Simulation summary

r²SCAN predicts that rhombohedral Tl$_{6}$WO$_{12}$ in R$\bar{3}$, no. 148 has an electron occupation of the 6s subshell per thallium atom of 0.8, a centroid of the occupied Tl 6s PDOS (E$_{VBM}$ = 0) of -5.11 eV, an electron occupation of the 6p subshell per thallium atom of 0.7, a centroid of the occupied Tl 6p PDOS (E$_{VBM}$ = 0) of -2.86 eV, an electron occupation of the 5d subshell per tungsten atom of 3.0 and a centroid of the occupied W 5d PDOS (E$_{VBM}$ = 0) of -3.84 eV.

HSEsol gives Hf2V3Co in R-3m (+1% uniaxial strain along [11-20]) a cell volume per atom of 15.0 Å3/atom.

a hybrid's calculation of manganese's light (HSE06 ΔSCF on r²SCAN+U's structure, scaled to measurement) gives orthorhombic ordered Mg$_{0.2}$Zn$_{0.8}$S in Pmn2$_{1}$, no. 31 (ion: Mn2+) an E$_{em}$(Mn²⁺) of 1.73 eV.

r²SCAN predicts that orthorhombic Ta$_{4}$Mo$_{3}$Rh in Pmmm, no. 47 has a spectral reflectance R(λ) at 450 nm of 54 %, a spectral reflectance R(λ) at 550 nm of 63 %, a spectral reflectance R(λ) at 633 nm of 64 % and a spectral reflectance R(λ) at 650 nm of 64 %.

r²SCAN+rVV10 predicts that orthorhombic CsCeCdSe$_{3}$ in Cmcm, no. 63 has a centroid of the occupied Cd 4d PDOS (E$_{VBM}$ = 0) of -9.27 eV, an electron occupation of the 4p subshell per selenium atom of 4.9 and a centroid of the occupied Se 4p PDOS (E$_{VBM}$ = 0) of -2.70 eV.

r²SCAN predicts that tetragonal Ra$_{3}$GaO$_{5}$ in I4/mcm, no. 140 has a magnetic moment of 0.11 μB/atom.

r²SCAN gives monoclinic KDy(SO$_{4}$)$_{2}$·H$_{2}$O in P2$_{1}$/c, no. 14 (remark: 4f levels left out) a calculated energy band gap of 6.47 eV.

TM predicts that monoclinic C$_{2}$HgN$_{2}$Se$_{2}$ in C2/m, no. 12 has a conduction-band effective mass of 0.67 mₑ.